DFT results

Rh (rhodium) (#225); DFT-PBE; atomic volume 14.2 Å3/atom [experiment: volume = 13.75 Å³/atom (diffraction)]
BaMg₂Sb₂ (#164), at a pressure of 1.5 GPa; DFT-PBEsol; atomic volume 30.6 Å3/atom [experiment: BaMg2Sb2 (P-3m1) at ambient pressure: volume = 31.92 Å³/atom (diffraction)]
Ag2O3 (Fdd2); DFT-r2SCAN; atomic volume 12.5 Å3/atom [experiment: volume = 12.36 Å³/atom (diffraction)]
InB₂N₂P (#156); DFT (LDA); atomic volume 10.8 Å3/atom
Cs₂Se (cesium selenide) (#123); rev-vdW-DF2; atomic volume 49.1 Å3/atom
Sc₂BCl (#166); r2SCAN+rVV10; atomic volume 17.3 Å3/atom
Ti₄PbC₂Bi (#187); DFT-r2SCAN; atomic volume 15.8 Å3/atom
BSb (boron antimonide) (#221); DFT-PBEsol; atomic volume 16.2 Å3/atom
NaZn4Sb3 (R-3m); DFT-r2SCAN; atomic volume 24.6 Å3/atom [experiment: NaZn4Sb3 (P63/mmc): volume = 24.94 Å³/atom (295 K, diffraction)]
K2FeVO4 (I-4); r2SCAN+U; atomic volume 15.7 Å3/atom
CaAu₂In (#63), treated as non-magnetic; DFT-PBE; atomic volume 23.3 Å3/atom
NaNb₄O₁₀ (#65); DFT-r2SCAN; atomic volume 13.1 Å3/atom